DFT results

rhombohedral BFO (space group R3c), under biaxial strain of -1% in the (10-10) plane / PBEsol / lowest Γ-point phonon frequency excluding acoustic modes (imaginary reported as negative) 90.05 cm-1
Co8W (space group I4/mmm) / PET-OMat-S (machine-learned potential) / lowest Γ-point phonon frequency excluding acoustic modes (imaginary reported as negative) 128.8 cm-1
cubic cuprous nitride, [111] axis strained by +3%, remaining dimensions unchanged / PBEsol / lowest Γ-point phonon frequency excluding acoustic modes (imaginary reported as negative) 81.09 cm-1
Au2GaInSe4 (space group I-42m) / optB88-vdW / lowest Γ-point phonon frequency excluding acoustic modes (imaginary reported as negative) -26.94 cm-1
HfSi6VW (space group Fmm2) / PET-MAD-S 1.6 (machine-learned potential) / lowest Γ-point phonon frequency excluding acoustic modes (imaginary reported as negative) 108.2 cm-1
FeIr4 (space group R-3m) / SevenNet-l3i5 (machine-learned potential) / lowest Γ-point phonon frequency excluding acoustic modes (imaginary reported as negative) 43.11 cm-1
L21 Co2GeMn, under an applied pressure of 10 GPa / HISS / lowest Γ-point phonon frequency excluding acoustic modes (imaginary reported as negative) 233.4 cm-1
RbLiMgS2 (space group I-4m2) / PBEsol / lowest Γ-point phonon frequency excluding acoustic modes (imaginary reported as negative) 59.56 cm-1 / orientationally averaged electronic relative permittivity ε_r,∞ 3.856 / direction-averaged n(0) 1.964 / extraordinary minus ordinary refractive index -0.074
Al3Ru2Ti (space group P4/mmm) / HSE06 / lowest Γ-point phonon frequency excluding acoustic modes (imaginary reported as negative) 110.2 cm-1
α-PbO2-type germanium oxide, +4.5% [010]/[100] shear strain / r²SCAN / lowest Γ-point phonon frequency excluding acoustic modes (imaginary reported as negative) 194.3 cm-1 / orientationally averaged electronic relative permittivity ε_r,∞ 4.113 / direction-averaged n(0) 2.028; vs measured: unstrained GeO2 (P42/mnm): electronic permittivity 4.1 (in the basal plane); unstrained GeO2 (amorphous): refractive index 1.607 (at 589 nm)
CdI6Pb2 (space group P-31m) / HSE06+D3 / lowest Γ-point phonon frequency excluding acoustic modes (imaginary reported as negative) 16.91 cm-1
PtRhVW (space group Pmmm) / BEEF-vdW / lowest Γ-point phonon frequency excluding acoustic modes (imaginary reported as negative) 103.5 cm-1
F6FeLa (space group Fm-3m), under biaxial strain of -0.8% in the (110) plane / r²SCAN / lowest Γ-point phonon frequency excluding acoustic modes (imaginary reported as negative) -45.21 cm-1
PtAlSn (space group F-43m) / LDA / lowest Γ-point phonon frequency excluding acoustic modes (imaginary reported as negative) 168.6 cm-1
GaGe2Sb (space group I-42d), under an applied pressure of 6 GPa / PBEsol / lowest Γ-point phonon frequency excluding acoustic modes (imaginary reported as negative) 37.23 cm-1
Nb3W (space group Pm-3n) / PET-OMat-S (machine-learned potential) / lowest Γ-point phonon frequency excluding acoustic modes (imaginary reported as negative) 105.7 cm-1